DFT results

BaHgGe [P63/mmc] / PET-MAD-S 1.6 (machine-learned potential) / volume: 30.4 Å³ per atom
cinnabar-type mercury oxide / r²SCAN+D4 / formation energy: -0.43 eV per atom [experimental value: formation enthalpy -90.18 kJ/mol (trigonal, 298.15 K)]
monoclinic In2AlCrSe6 [C2/c, #15] / DFT-HSE06 / calculated least direct gap: 1.41 eV
Y5MgRh6 [Immm] / DFT-r2SCAN / states at the Fermi level per eV per atom of its element (Y 4d): 0.28 / states at the Fermi level per eV per atom of its element (Rh 4d): 0.22
rutile-type chromium(IV) oxide, double counting: following, bands: r2scan, kelvin: 600 / r²SCAN+DMFT at 600 K / resistivity's change with a tenth of the assumed scattering rate: 7 % / paramagnet's power factor at 600 K by DMFT: 0.3 μW/(cm K²) / paramagnet's electronic thermal conductivity at 600 K by DMFT: 3.0 W/(m K)
orthorhombic Ba2Pt8Ge [Amm2, #38] / DFT-r2SCAN / mean Bader charge (Ba): 1.35 e / mean Bader charge (Pt): -0.41 e / mean Bader charge (Ge): 0.59 e
tetragonal La2ScZrO [P4/mmm, #123] / DFT-r2SCAN / reflectance (450 nm): 58 % / reflectance (550 nm): 56 % / reflectance (633 nm): 61 % / reflectance (650 nm): 62 %
tetragonal Cs2TcBr5Cl [I4mm, #107] / r²SCAN+rVV10 shifted to the HSE06 gap / onset of direct absorption at 1 per μm: 2.98 eV / calculated onset above band gap: 0.20 eV / onset of direct absorption at 10 per μm: 3.04 eV / direct absorption at 589 nm: 0.00 per μm / efficiency of an ideal solar cell 0.5 μm thick by direct absorption: 5.0 %
BaV4O6 [P4/mmm] / DFT-HSE06 / calculated band gap: 0.00 eV
monoclinic La3Si2O8Cl [C2/c, #15] / DFT-r2SCAN / nearest neighbours (Si–O): 1.62 Å / nearest neighbours (La–O): 2.47 Å / nearest neighbours (La–Cl): 2.92 Å
ε-magnesium phosphate hydroxide, at 300 K / DFT-r2SCAN / isochoric heat capacity: 2.52 MJ/(m³ K)
a-(Ta2O5)0.351(SiO2)0.373(La2O3)0.142(HfO2)0.134 / r²SCAN+rVV10 (remark: a learned potential made the glass) / density: 6.215 g/cm³ / Young's modulus: 74.640 GPa / mean coordination of the cations: 5.481 / mean bond length: 2.042 Å / formation energy: -3.206 eV/atom
tetragonal ErHf2Os3 [P4/mmm, #123], (103) face / DFT-r2SCAN / work function: 4.33 eV
WMo3 [C2/m], (100) surface, ending in WMo3 over WMo3 / DFT-r2SCAN / surface energy: 3.15 J/m²
CeNi2Al3 [P6/mmm] / DFT-r2SCAN / shear modulus: 77.5 GPa / Young's modulus: 190 GPa / Poisson ratio: 0.22 / density: 5.82 g/cm³ / hydrostatic bulk modulus: 114 GPa / universal anisotropy index: 0.06
Mn5Si3-type Ti5Si3(0001)/monoclinic YNbO4(22-1) interface / r²SCAN+rVV10 with HSE06 band edges (remark: this method failed a lab check: a barrier's change between two metals on one substrate) / electron barrier: 0.999 eV / hole barrier: 4.19 eV
tetragonal Ta4CoZn [P4/mcc, #124] / DFT-r2SCAN / states at the Fermi level: 0.81 per eV per atom
tetragonal In5GaS8 [I-4, #82], +1% uniaxial strain along [110] / DFT-PBEsol / density of states within about 0.4 eV of the Fermi level: 0.248 states/eV per atom / energy relative to the unstrained cell: 0.472 meV/atom / uniaxial stress, positive in tension: 0.643 GPa
LaInPO [R-3m] / DFT-r2SCAN / nearest neighbours (La–O): 2.40 Å / nearest neighbours (In–P): 2.61 Å
tetragonal RuNi [P4/nmm, #129] / DFT-PBEsol / volume: 12.0 Å³ per atom
tetragonal Sr2PdGa3Al4 [P-4m2, #115] / DFT-r2SCAN / reflectance (450 nm): 57 % / reflectance (550 nm): 57 % / reflectance (633 nm): 51 % / reflectance (650 nm): 50 %
akimotoite (MgSiO3) [R-3], -1.5% uniaxial strain along [1-100] / DFT-HSE06 / volume: 8.7 Å³ per atom [experimental value: unstrained MgSiO3 (R-3): volume 8.75 Å³/atom (diffraction)]
Ca2ScPd4Ga3 [P-4m2] / DFT-r2SCAN / mean Bader basin volume (Ca): 14.2 Å³ / mean Bader basin volume (Sc): 11.8 Å³ / mean Bader basin volume (Pd): 24.6 Å³ / mean Bader basin volume (Ga): 18.4 Å³
MgHgS2 [P-4m2] / DFT-PBEsol / elastic Debye temperature: 211.0 K